CsKMgBr2Cl2 (Pmc21) by DFT (r2SCAN) -> calculated least direct gap 4.98 eV
CrH$_2$Br$_6$ (C2/c) by hybrid DFT (HSE06) -> calculated least direct gap 1.65 eV
TiVO$_4$ (C222$_1$) by r2SCANh -> calculated least direct gap 1.45 eV, density 4.05 g/cm³, energy above competing phases 25 meV/atom
ZnP$_2$N$_4$ (R$\bar{3}$) by hybrid DFT (HSE06) -> calculated least direct gap 6.00 eV, calculated band gap with spin-orbit coupling 5.91 eV
CsEuI$_3$ (P4/mbm) by hybrid DFT (HSE06) -> calculated least direct gap 3.50 eV, calculated band gap with spin-orbit coupling 3.16 eV
Rb$_2$Pa$_2$PuSe$_6$ (C2/m) by hybrid DFT (HSE06) -> calculated least direct gap 0.51 eV
Cu$_2$HgSiTe$_3$Se (Cm) by hybrid DFT (HSE06) -> calculated least direct gap 0.81 eV, calculated band gap with spin-orbit coupling 0.56 eV
Sr$_4$Nb$_2$O$_9$ (P2$_1$/c) by HSEsol -> calculated least direct gap 4.80 eV, calculated band gap with spin-orbit coupling 4.79 eV, density 5.39 g/cm³, energy above competing phases 6 meV/atom
Sr$_3$PbNiO$_6$ (R$\bar{3}$c) by hybrid DFT (HSE06) -> calculated least direct gap 2.23 eV, calculated band gap with spin-orbit coupling 2.20 eV
C$_{14}$H$_{15}$NO$_6$ (P$\bar{1}$) by r2SCAN+rVV10 -> calculated least direct gap 2.59 eV
LaTa$_2$O$_5$N (P1) by DFT (r2SCAN) -> calculated least direct gap 2.66 eV, calculated band gap with spin-orbit coupling 2.52 eV
Ca3Ti2O7 (Cmc21) by HSEsol -> calculated least direct gap 4.11 eV, density 3.93 g/cm³, energy above competing phases 7 meV/atom [observed: band gap 3.94 eV (single crystal, 300 K, optical absorption), density 3.75 g/cm³ (annealed at 1200 C)]
TiWN$_2$ (P4$_1$) by DFT (r2SCAN) -> calculated least direct gap 0.53 eV
KIrS$_2$ (R$\bar{3}$m) by hybrid DFT (HSE06) -> calculated least direct gap 2.51 eV
Bi$_2$O$_2$(C$_4$O$_4$) (C2/m) by hybrid DFT (HSE06) -> calculated least direct gap 3.80 eV
Li8Ta2O9 (P-1) by hybrid DFT (HSE06) -> calculated least direct gap 5.60 eV, calculated band gap with spin-orbit coupling 5.57 eV, calculated least direct gap with spin-orbit coupling 5.57 eV